Q: What does PBE0 give for Al2PI2Br in #82?
A: The V/N is 31.4 Å³ per atom.

Q: What does r2SCAN give for Hf4AuSi4 in C2/m?
A: The V/N is 17.0 Å³ per atom.

Q: What does r2SCAN give for Cr4ZnAlC2 (chromium zinc aluminum carbide) in #187?
A: The V/N is 11.3 Å³ per atom.

Task: estimate the PET-OMat-S (machine-learned potential) result for NbAl3 intermetallic in #123.
Answer: V/N 16.9 Å³ per atom

Task: estimate the r2SCAN result for Sr2Pd4GeSb3 in P-4m2.
Answer: V/N 22.5 Å³ per atom

Task: estimate the HSE06 result for ordered AlAs0.5P0.5 in #115.
Answer: V/N 21.7 Å³ per atom

Q: What does HSE06 give for HgTe (mercury telluride) in #216 (uniaxially strained by +2% along [111])?
A: The V/N is 35.8 Å³ per atom.
In experiments on unstrained HgTe (F-43m), the volume is 33.85 Å³/atom (diffraction).

Task: estimate the r2SCAN result for hcp Cd in P63/mmc (remark: doubtful: the k-mesh, or the interpolation on it, may be too coarse).
Answer: V/N 21.9 Å³ per atom
Measurements on Cd (P63/mmc) find a volume of 21.59 Å³/atom (diffraction).

Q: What does PBEsol give for ordered Mg0.5Zn0.5O in #129 (at p = 4 GPa)?
A: The V/N is 9.3 Å³ per atom.

Q: What does r2SCAN+rVV10 give for VTe3 in P21/c?
A: The V/N is 28.6 Å³ per atom.

Q: What does PBEsol give for NaAg3ZrSe4 (sodium silver zirconium selenide) in #215 (-1% equibiaxial strain in (111))?
A: The V/N is 26.7 Å³ per atom.

Task: estimate the r2SCAN result for double perovskite Sr2GdTaO6.
Answer: V/N 14.3 Å³ per atom

Q: What does PBEsol give for Ag2In intermetallic in #63 (-0.75% equibiaxial strain in (001))?
A: The V/N is 18.2 Å³ per atom.

Q: What does HSE06 give for Ti3ReNi2 intermetallic in #123?
A: The V/N is 13.9 Å³ per atom.

Q: What does r2SCAN give for Cu2In2Se3S in C2?
A: The V/N is 23.7 Å³ per atom.

Q: What does HISS+SOC give for Cu4AgIn intermetallic in #65?
A: The V/N is 14.4 Å³ per atom.

Task: estimate the r2SCAN result for SrAu5Ga2 in Immm.
Answer: V/N 20.4 Å³ per atom

Q: What does LDA give for YAgSe2 (yttrium silver selenide) in #113?
A: The V/N is 22.8 Å³ per atom.

Q: What does r2SCAN+rVV10 give for Tl4SnS3 (thallium tin sulfide) in #9?
A: The V/N is 27.7 Å³ per atom.
As measured, Tl4SnS3 (P4/ncc) has a volume of 27.26 Å³/atom (diffraction).

Task: estimate the r2SCAN result for Zn2SiAs5 in I-42m.
Answer: V/N 22.6 Å³ per atom

Q: What does SevenNet-0 (machine-learned potential) give for PtRh3Ni2Al6 intermetallic in #107?
A: The V/N is 13.3 Å³ per atom.

Task: estimate the r2SCAN result for Ca2BiRhO6 (calcium bismuth rhodium oxide) in #14.
Answer: V/N 12.5 Å³ per atom

Task: estimate the SevenNet-0 (machine-learned potential) result for Li2TiF6 in P-31m.
Answer: V/N 10.7 Å³ per atom
As measured, Li2TiF6 (P42/mnm) has a volume of 10.64 Å³/atom (diffraction).

Q: What does PBEsol give for B2 NiAl?
A: The V/N is 11.7 Å³ per atom.
In the lab, it shows a volume of 11.96 Å³/atom (diffraction).